## gamma-MoC (P-6m2, hexagonal)
r²SCAN results
λ_e-ph: 0.18
share of the total EPC constant due to the three lowest-frequency phonon branches: 50 %
critical temperature for superconductivity: 0.00 K
superconducting critical temperature T_c (anisotropic calculation): 0.00 K
electronic specific heat coefficient γ including electron-phonon enhancement: 1.1 mJ/(K² mol of formula units)
density of states at the Fermi level for both spins: 0.19 per eV per atom
measured: MoC (phase not stated): electron–phonon coupling constant = 0.67, superconducting temperature = 14.3 K (highest reported), Sommerfeld coefficient = 4.4 mJ/(mol K²) (nearly stoichiometric, composition closest to 1:1)

## V3W3Cr2 (Immm, orthorhombic)
r²SCAN results
energy above the hull (EAH): 65 meV/atom
cohesive energy (E_coh): 5.61 eV atom⁻¹
total density of states (TDOS) at E_F: 0.57 per eV per atom
unenhanced Sommerfeld coefficient γ: 10.72 mJ/(mol K²)
density: 12.13 g/cm³
energy of formation including the spin-orbit interaction: 0.012 eV atom⁻¹

## L10 NiPt (P4/mmm), +2.4% biaxial strain in the (100) plane, other dimensions held
PBEsol+DMFT results
linear specific heat coefficient γ: 16.522 mJ/(mol K²)
measured: unstrained Pt0.5Ni0.5 (alloy, disordered fcc, Fm-3m): Sommerfeld coefficient = 12.81 mJ/(mol K²) (polycrystal, disordered, low-temperature specific heat)

## In9Sn2Bi (P4/mmm)
r²SCAN results
cohesive energy (E_coh): 2.47 eV atom⁻¹
total density of states (TDOS) at E_F: 0.44 per eV per atom
unenhanced Sommerfeld coefficient γ: 12.6 mJ/(mol K²)
density: 7.52 g/cm³
energy of formation including the spin-orbit interaction: 0.061 eV atom⁻¹

## a-Si0.9Y0.1O1.95
r2SCAN+rVV10 results
remark: a learned potential made the glass; the cells have voids
vibrational contribution to the entropy at 300 K: 1.78 k_B per atom
zero-point energy per atom: 101 meV/atom

## CuAgIrBr6 (R3), +2.4% biaxial strain in the (0001) plane, other dimensions held
PBEsol+DMFT results
linear specific heat coefficient γ: 31.113 mJ/(mol K²)

## Ca3Mn2Ge3O12 garnet (I41/a, tetragonal)
r2SCAN+U results
phonon entropy at 50 K: 14 J/(mol K)
phonon entropy at 100 K: 72 J/(mol K)
phonon entropy at 200 K: 220 J/(mol K)
phonon entropy at 298 K: 354 J/(mol K)
phonon entropy at 600 K: 650 J/(mol K)
phonon entropy at 1000 K: 892 J/(mol K)

## Ce2AsO2 (P-3m1)
r2SCAN, harmonic, at constant volume results
harmonic phonon specific heat C_ph at 298 K using the r2SCAN functional: 113.0 J/(mol K)

## Ca3Al2(SeO3)6 (R-3c, rhombohedral)
r²SCAN results
isochoric heat capacity C_V at T = 50 K: 81 J/(mol K)
isochoric heat capacity C_V at T = 100 K: 226 J/(mol K)
isochoric heat capacity C_V at T = 200 K: 423 J/(mol K)
isochoric heat capacity C_V at T = 298 K: 534 J/(mol K)
isochoric heat capacity C_V at T = 600 K: 661 J/(mol K)
isochoric heat capacity C_V at T = 1000 K: 699 J/(mol K)

## orthorhombic NiSi (Pnma, orthorhombic)
r2SCAN with the coupling to phonons results
Sommerfeld coefficient γ (r2SCAN, SOC-corrected where applicable): 1.42 mJ/(mol K²)
measured: Sommerfeld coefficient = 1.73 mJ/(mol K²)

## V2Pt3Zn (P4/mmm, tetragonal), ε_[001] = +1.5%, uniaxial
PBEsol+DMFT results
linear specific heat coefficient γ: 11.646 mJ/(mol K²)

## Ba3SrBiO6 (R-3, rhombohedral)
r²SCAN results
isochoric heat capacity C_V at T = 50 K: 77 J/(mol K)
isochoric heat capacity C_V at T = 100 K: 151 J/(mol K)
isochoric heat capacity C_V at T = 200 K: 220 J/(mol K)
isochoric heat capacity C_V at T = 298 K: 245 J/(mol K)
isochoric heat capacity C_V at T = 600 K: 266 J/(mol K)
isochoric heat capacity C_V at T = 1000 K: 272 J/(mol K)

## La4Ni2Ag5 (P2/m, monoclinic)
r²SCAN results
energy above the hull (EAH): 48 meV/atom
cohesive energy (E_coh): 3.83 eV atom⁻¹
total density of states (TDOS) at E_F: 0.73 per eV per atom
unenhanced Sommerfeld coefficient γ: 18.9 mJ/(mol K²)
density: 7.68 g/cm³

## Zr3Se4 (Cmmm)
r²SCAN results
energy above the hull (EAH): 89 meV/atom
cohesive energy (E_coh): 5.37 eV atom⁻¹
total density of states (TDOS) at E_F: 0.56 per eV per atom
unenhanced Sommerfeld coefficient γ: 9.24 mJ/(mol K²)
density: 6.24 g/cm³

## TiTa2Si2 (P4/mbm, tetragonal)
PBEsol+DMFT results
linear specific heat coefficient γ: 3.005 mJ/(mol K²)

## NaVTe3 (C2221, orthorhombic)
PBEsol+DMFT results
linear specific heat coefficient γ: 3.585 mJ/(mol K²)

## W2Pd3Pt4 (C2/m, monoclinic)
r²SCAN results
energy above the hull (EAH): 17 meV/atom
cohesive energy (E_coh): 5.90 eV atom⁻¹
total density of states (TDOS) at E_F: 0.40 per eV per atom
unenhanced Sommerfeld coefficient γ: 8.55 mJ/(mol K²)
density: 18.04 g/cm³
energy of formation including the spin-orbit interaction: -0.220 eV atom⁻¹

## Hf3Fe2Si3 (Cmcm)
r2SCAN+DMFT at 600 K with a fixed double counting results
minimum of the magnetic-ion character at the VBM and at the CBM (DMFT, 0 if gapless or if the gap is set by a wide band): 0.00 %
electronic heat capacity coefficient by DMFT: 17.44 mJ/(mol K²)

## NbO (Pm-3m, cubic)
r²SCAN results
isochoric heat capacity C_V at T = 50 K: 4.8 J/(mol K)
isochoric heat capacity C_V at T = 100 K: 17.2 J/(mol K)
isochoric heat capacity C_V at T = 200 K: 32.4 J/(mol K)
isochoric heat capacity C_V at T = 298 K: 40.0 J/(mol K)
isochoric heat capacity C_V at T = 600 K: 47.0 J/(mol K)
isochoric heat capacity C_V at T = 1000 K: 48.8 J/(mol K)
measured: heat capacity = 9.86 cal/(mol K) (298 K)

## Ba2Au3Bi5 (Ibam, orthorhombic)
r2SCAN+rVV10 results
energy above the hull (EAH): 74 meV/atom
cohesive energy (E_coh): 3.35 eV atom⁻¹
total density of states (TDOS) at E_F: 0.47 per eV per atom
unenhanced Sommerfeld coefficient γ: 11.1 mJ/(mol K²)
density: 10.31 g/cm³
energy of formation including the spin-orbit interaction: -0.477 eV atom⁻¹

## Mg31ZnO32 (Pm-3m)
r²SCAN results
phonon entropy at 50 K: 6 J/(mol K)
phonon entropy at 100 K: 90 J/(mol K)
phonon entropy at 200 K: 467 J/(mol K)
phonon entropy at 298 K: 877 J/(mol K)
phonon entropy at 600 K: 1818 J/(mol K)
phonon entropy at 1000 K: 2592 J/(mol K)

## K2MgCoH6 (P-3m1), at 5 GPa
PBEsol+DMFT results
linear specific heat coefficient γ: 9.45 mJ/(mol K²)

## LaPdP (I41md, tetragonal)
r²SCAN results
energy above the hull (EAH): 25 meV/atom
cohesive energy (E_coh): 5.22 eV atom⁻¹
total density of states (TDOS) at E_F: 0.35 per eV per atom
unenhanced Sommerfeld coefficient γ: 2.46 mJ/(mol K²)
density: 7.19 g/cm³

## K3SbS3 (P213, cubic)
r2SCAN+rVV10 results
isochoric heat capacity C_V at T = 50 K: 68.6 J/(mol K)
isochoric heat capacity C_V at T = 100 K: 121.1 J/(mol K)
isochoric heat capacity C_V at T = 200 K: 156.1 J/(mol K)
isochoric heat capacity C_V at T = 298 K: 165.2 J/(mol K)
isochoric heat capacity C_V at T = 600 K: 172.2 J/(mol K)
isochoric heat capacity C_V at T = 1000 K: 173.6 J/(mol K)

## SrRhInSn (R3m, rhombohedral)
r²SCAN results
energy above the hull (EAH): 101 meV/atom
cohesive energy (E_coh): 3.78 eV atom⁻¹
total density of states (TDOS) at E_F: 0.52 per eV per atom
unenhanced Sommerfeld coefficient γ: 4.88 mJ/(mol K²)
density: 6.68 g/cm³
energy of formation including the spin-orbit interaction: -0.557 eV atom⁻¹

## MnTh2N3 (Immm)
r2SCAN, harmonic results
r2SCAN ratio of the top to the bottom of the first phonon gap (1 if gapless): 1.12
r2SCAN ZPE: 54.2 meV/atom
phonon entropy at 298 K calculated with r2SCAN: 142.2 J/(mol K)

## ScNbGe (P4/nmm, tetragonal)
r²SCAN results
energy above the hull (EAH): 0.0 meV/atom
cohesive energy (E_coh): 5.50 eV atom⁻¹
total density of states (TDOS) at E_F: 0.45 per eV per atom
unenhanced Sommerfeld coefficient γ: 3.18 mJ/(mol K²)
density: 6.13 g/cm³

## V4CrRu3 (Pmmm, orthorhombic)
r²SCAN results
energy above the hull (EAH): 11 meV/atom
cohesive energy (E_coh): 5.43 eV atom⁻¹
total density of states (TDOS) at E_F: 0.80 per eV per atom
unenhanced Sommerfeld coefficient γ: 15.12 mJ/(mol K²)
density: 8.79 g/cm³

## YCu2Sb2 (Cmcm)
r²SCAN results
energy above the hull (EAH): 35 meV/atom
cohesive energy (E_coh): 3.93 eV atom⁻¹
total density of states (TDOS) at E_F: 0.23 per eV per atom
unenhanced Sommerfeld coefficient γ: 2.75 mJ/(mol K²)
density: 7.42 g/cm³
energy of formation including the spin-orbit interaction: -0.525 eV atom⁻¹

## ordered Hf0.5Zr0.5B2 (P6/mmm, hexagonal)
GGA-PBEsol results
lowest zone-centre optic mode frequency (negative when imaginary): 187.2 1/cm
mean linear thermal expansivity at 300 K: 4.675 10⁻⁶/K
CTE perpendicular to c at 300 K: 4.024 10⁻⁶/K
CTE ∥ c at 300 K: 5.976 10⁻⁶/K
Grüneisen parameter at 300 K: 1.349
heat capacity C_p at 300 K: 48.21 J/(mol K)

## V2RhPd3 (Pmm2, orthorhombic)
r²SCAN results
energy above the hull (EAH): 43 meV/atom
cohesive energy (E_coh): 4.81 eV atom⁻¹
total density of states (TDOS) at E_F: 0.75 per eV per atom
unenhanced Sommerfeld coefficient γ: 10.56 mJ/(mol K²)
density: 10.23 g/cm³

## Ba3Zn5In2O11 (F-43m)
r²SCAN results
phonon entropy at 50 K: 50 J/(mol K)
phonon entropy at 100 K: 162 J/(mol K)
phonon entropy at 200 K: 368 J/(mol K)
phonon entropy at 298 K: 529 J/(mol K)
phonon entropy at 600 K: 861 J/(mol K)
phonon entropy at 1000 K: 1119 J/(mol K)